In the lab, Fe2LuO4 (R-3m) shows a = 3.44, c = 25.3 Å (rhombohedral layered, 300 K, hexagonal setting, diffraction). Fe2LuO4 (R-3m) was studied in rev-vdW-DF2, where its a-axis length equals 3.409 Å and its lattice parameter c equals 25.155 Å.
A Nb-on-Ta substitution in MnTa3 (Pm-3n) (1 out of 24) was studied in r2SCAN, where its a-axis length equals 5.067 Å, its average bond length at the dopant site (14 nearest neighbors) equals 2.950 Å and its relative change in volume per atom equals 0.012 %.
In experiments on LaFeO3 (Pnma), a = 3.92 Å (perovskite, on the paper's own axes) and the density is 6.63 g/cm³ (orthorhombic). LaFeO3 (lanthanum ferrite) (Pnma) was studied in PBEsol, where its a-axis length equals 5.387 Å, its lattice constant b equals 7.624 Å, its lattice parameter c equals 5.447 Å, its theoretical density equals 7.207 g/cm^3 and its average nearest-neighbor distance equals 2.031 Å.
Experimentally, NbC (Fm-3m) has a = 4.461 Å (γ, fcc (rock-salt)). rock-salt niobium carbide (Fm-3m) was studied in r2SCAN+rVV10, where its a-axis length equals 4.475 Å.
Within PBEsol, AuGeAs2 (C2/m) (under biaxial strain of +1.5% in the (010) plane) is found to have an a-axis length of 11.38 Å, a lattice constant b of 3.637 Å, a lattice parameter c of 4.060 Å, a theoretical density of 8.783 g/cm^3, an average nearest-neighbor distance of 2.560 Å and a minimum first-shell distance around Ge of 2.725 Å.
Measurements on CrSi2 (C40, P6222) find a density of 4910 kg/m³. CrSi2 (Fddd) was studied in HSE06, where its a-axis length equals 4.323 Å, its lattice constant b equals 7.537 Å, its lattice parameter c equals 8.402 Å, its theoretical density equals 5.249 g/cm^3, its average nearest-neighbor distance equals 2.442 Å and its minimum first-shell distance around Si equals 2.442 Å.
Within HSE06, Zn3Mg2Se4Te (Imm2) is found to have an a-axis length of 4.148 Å, a lattice constant b of 4.167 Å, a lattice parameter c of 29.53 Å, a theoretical density of 4.478 g/cm^3 and an average nearest-neighbor distance of 2.527 Å.
Experimentally, MnO (R-3m) has a = 4.45 Å (NaCl type, rhombohedrally distorted). Experimentally, MnO (Fm-3m) has a density of 5.46 g/cm³ (298 K). MnO (manganese(II) oxide) (R-3m) was studied in PBEsol, where its a-axis length equals 3.147 Å, its lattice parameter c equals 7.285 Å, its theoretical density equals 5.657 g/cm^3, its average nearest-neighbor distance equals 2.185 Å, its minimum first-shell distance around O equals 2.185 Å and its longest O bond length in the first coordination shell equals 2.185 Å.
Within r2SCAN, a Ge-on-Cu substitution in chalcopyrite copper indium telluride (1 out of 8) is found to have an a-axis length of 6.299 Å, a lattice parameter c of 12.66 Å, an average bond length at the dopant site (4 nearest neighbors) of 2.894 Å and a relative change in volume per atom of 3.527 %.
Within r2SCAN, Sc2TeSe (P63/mmc) is found to have an a-axis length of 3.960 Å, a lattice parameter c of 13.30 Å, a theoretical density of 5.451 g/cm^3, an average nearest-neighbor distance of 2.765 Å and a shortest interatomic distance involving Sc of 2.696 Å.
A Ga-on-Au substitution in Au2Sr3 (R-3) (1 out of 12) was studied in r2SCAN, where its a-axis length equals 9.694 Å, its lattice parameter c equals 18.48 Å, its average bond length at the dopant site (9 nearest neighbors) equals 3.312 Å and its relative change in volume per atom equals 0.482 %.
Within r2SCAN+D3(BJ), NbTiSe4 (P2/m) (under biaxial strain of -2% in the (001) plane) is found to have an a-axis length of 5.962 Å, a lattice constant b of 3.433 Å, a lattice parameter c of 6.219 Å, a theoretical density of 5.958 g/cm^3, an average nearest-neighbor distance of 2.545 Å and a minimum first-shell distance around Ti of 2.535 Å.
Measurements on HgCs2Se2 (Pbam) find a = 8.185, b = 10.33, c = 4.711 Å (100 K, diffraction, on the paper's own axes). HgCs2Se2 (Pbam) was studied in PBE, where its a-axis length equals 8.454 Å, its lattice constant b equals 10.617 Å and its lattice parameter c equals 4.867 Å.
Within rVV10, Nb5Se2 (I4/mmm) is found to have an a-axis length of 3.396 Å, a lattice parameter c of 23.83 Å, a theoretical density of 7.522 g/cm^3 and an average nearest-neighbor distance of 2.785 Å.
A Se-on-P substitution (site 1 of 4) in GaIn3P2As2 (R3m) (1 out of 12) was studied in r2SCAN, where its a-axis length equals 4.189 Å, its lattice parameter c equals 82.09 Å, its average bond length at the dopant site (4 nearest neighbors) equals 2.732 Å and its relative change in volume per atom equals 1.231 %.
In the lab, CuAu (P4/mmm) shows a = 2.8, c = 3.67 Å (X-ray diffraction). In the lab, CuAu (tetra-auricupride, P4/mmm) shows a density of 15.03 g/cm³. tetra-auricupride (CuAu) was studied in r2SCAN, where its a-axis length equals 2.837 Å, its lattice parameter c equals 3.608 Å, its theoretical density equals 14.90 g/cm^3, its average nearest-neighbor distance equals 2.698 Å, its minimum first-shell distance around Cu equals 2.698 Å and its longest Cu bond length in the first coordination shell equals 2.837 Å.